scandium orthoaluminate [Pmc2<sub>1</sub>, no. 26] by HISS+SOC -> calculated smallest direct gap 6.352 eV
211 MAX phase AlCTi<sub>2</sub> by r2SCAN+rVV10 -> cohesion energy 6.12 eV per atom
CrN<sub>5</sub>Ti<sub>4</sub> [I4/mmm, no. 139] by MACE-MPA-0 (machine-learned potential) -> VRH shear modulus G 138.9 GPa, Hill Young's modulus E<sub>H</sub> 349.8 GPa, C<sub>11</sub> 438.0 GPa, C<sub>12</sub> 196.0 GPa, C<sub>13</sub> 109.6 GPa, C<sub>33</sub> 469.5 GPa
Ca6AlN5 [P63/mcm] by r2SCAN -> electron effective mass m* 0.40 m₀
Hf<sub>3</sub>Re<sub>2</sub>Zn [P4/mmm, no. 123] by r2SCAN -> mean imaginary part of the interband dielectric function from 800 to 2500 nm 22
AgBaF<sub>6</sub>Ni [C2, no. 5] by HSE06 -> maximum magnitude of the atomic-sphere moment μ(Ni) 1.75 Bohr magnetons, maximum magnitude of the atomic-sphere moment μ(Ag) 0.63 Bohr magnetons, maximum magnitude of the atomic-sphere moment μ(F) 0.12 Bohr magnetons
CuInNiY [F-43m, no. 216] by r2SCAN -> number of electrons in occupied 5s states per In atom 1.2, band center ε_5s − E<sub>F</sub> of occupied In states -6.21 eV, number of electrons in occupied 5p states per In atom 2.6, band center ε_5p − E<sub>F</sub> of occupied In states -2.66 eV
AcPr<sub>2</sub>S<sub>6</sub>Tl<sub>3</sub> [C2/m, no. 12] by r2SCAN+rVV10 shifted to the HSE06 gap (remark: 4f levels left out) -> calculated absorption onset energy minus bandgap 0.75 eV, direct optical absorption onset E<sub>onset</sub> at 10 μm⁻¹ 3.89 eV, coefficient of direct absorption for 589 nm light 0.00 per μm, ideal solar conversion efficiency of a 0.5 micron thick PV cell without phonon-assisted absorption 2.6 %
NbNiPTa [P2<sub>1</sub>/m, no. 11] by r2SCAN (remark: metallic, and in good metals electrons carry most of the heat) -> K/G 1.91, speed of sound (longitudinal) 6.18 km s⁻¹, shear sound velocity 3.43 km s⁻¹, mean sound velocity v<sub>m</sub> 3.82 km s⁻¹, Θ<sub>D</sub> 468 K, theoretical minimum κ<sub>L</sub> 1.2 W/mK
CoNi<sub>9</sub>Ti<sub>2</sub> [P4/mmm, no. 123] by r2SCAN -> D(E<sub>F</sub>) 0.77 per eV per atom
C14H28CuN2O12S2 [P-1] by r2SCAN+rVV10 -> N<sub>V</sub> (300 K) 4.1e+20 cm^-3, VB1–VB2 splitting in the spin channel of the VBM 0.01 eV, energy separation between the spin-up and spin-down valence-band maxima 0.01 eV
gallium orthophosphate [I-4, no. 82], +1% uniaxial strain along [110] by HSE06 -> calculated smallest direct gap 7.019 eV, strain energy 0.012 meV/atom, σ<sub>uniaxial</sub> (tensile > 0) 0.351 GPa; vs experimental value: unstrained GaPO4 (P3121): band gap = 7.1 eV
ordered Rb<sub>0.5</sub>K<sub>0.5</sub>PbSb [P3m1, no. 156] by PBEsol -> frequency of the lowest Γ-point optical mode (negative values denote imaginary frequencies) 26.34 1/cm
amorphous Hf79La21 oxynitride with 7% N by r2SCAN+rVV10 (remark: a learned potential made the glass) -> Cahill–Pohl κ<sub>min</sub> at 300 K 0.84 W/mK, glass-limit thermal conductivity from Cahill's formula for T ≫ Θ<sub>D</sub> 0.92 W/mK, v<sub>L</sub> 4.66 km s⁻¹, v<sub>T</sub> 2.40 km s⁻¹
Ca<sub>5</sub>FP<sub>3</sub> [P6<sub>3</sub>/mcm, no. 193], holes by HSE06 + spin-orbit coupling -> Seebeck coefficient α for a doping density of 1e+18/cm³ at 300 K 309 μV K⁻¹, Seebeck coefficient α for a doping density of 1e+19/cm³ at 300 K 134 μV K⁻¹, Seebeck coefficient α for a doping density of 1e+20/cm³ at 300 K 37 μV K⁻¹
Li2Mg2TlGaO6 [C2], +0.75% biaxial strain in the (001) plane by PBEsol -> strain energy 0.966 meV/atom, mean biaxial stress (tension positive) 2.052 GPa
AlN<sub>7</sub>Sc<sub>5</sub>Y [R3m, no. 160], -1% uniaxial strain along [1-100] by MACE-MPA-0 (machine-learned potential) -> frequency of the lowest Γ-point optical mode (negative values denote imaginary frequencies) 85.29 1/cm
B<sub>4</sub>TiV [P6/mmm, no. 191] by r2SCAN (remark: metallic, and in good metals electrons carry most of the heat) -> κ<sub>el</sub> at 300 K from the Wiedemann–Franz relation 91 W/mK, K/G 1.06, speed of sound (longitudinal) 11.4 km s⁻¹, shear sound velocity 7.36 km s⁻¹, mean sound velocity v<sub>m</sub> 8.08 km s⁻¹, Θ<sub>D</sub> 1197 K, theoretical minimum κ<sub>L</sub> 3.6 W/mK
BaFeCr2O8 [C2/m] by r2SCAN+U -> mean atoms-in-molecules (AIM) charge on Ba 1.70 e, mean atoms-in-molecules (AIM) charge on Fe 1.69 e, mean atoms-in-molecules (AIM) charge on Cr 2.19 e, mean atoms-in-molecules (AIM) charge on O -0.97 e
H<sub>4</sub>Np<sub>2</sub>S [R-3m, no. 166] by r2SCAN shifted to the HSE06 gap -> calculated absorption onset energy minus bandgap 0.02 eV, direct optical absorption onset E<sub>onset</sub> at 10 μm⁻¹ 2.39 eV, coefficient of direct absorption for 589 nm light 5.0 per μm, ideal solar conversion efficiency of a 0.5 micron thick PV cell without phonon-assisted absorption 23.2 %
LiCoF4 [P21/c], (010) surface, ending in F over F and LiCo by r2SCAN+U -> E − E<sub>VBM</sub> of occupied surface states 0.54 eV, direction-averaged surface stress (tensile positive) 0.3 N/m
hafnium orthosilicate [I4<sub>1</sub>/amd, no. 141], Cl in an interstitial position by r2SCAN with HSE06 band edges -> unpaired electron count at charge +4 1, unpaired electron count at charge +3 0.00, unpaired electron count at charge +1 0.00, unpaired electron count at charge -1 0.00
YHfF7 [P21] by r2SCAN -> V<sub>zz</sub>(Y) 4.57 ×10²¹ V/m², (V<sub>xx</sub> − V<sub>yy</sub>)/V<sub>zz</sub> at the Y site 0.56, V<sub>zz</sub>(Hf) 4.67 ×10²¹ V/m², (V<sub>xx</sub> − V<sub>yy</sub>)/V<sub>zz</sub> at the Hf site 0.99, magnitude of the Hf quadrupole coupling constant 380 MHz, highest Hf NQR frequency 72.9 MHz
Ti4MnIr3 [I4/mmm] by r2SCAN -> Fermi-level DOS including spin-orbit effects 0.71 per eV per atom, cohesive energy E<sub>c</sub> including the spin-orbit interaction 5.90 eV per atom